First-principles data

[PBEsol] Li₂CaGeO₄ (I-42m): V/N = 10.8 A^3/atom [measured: volume = 10.89 Å³/atom (diffraction)]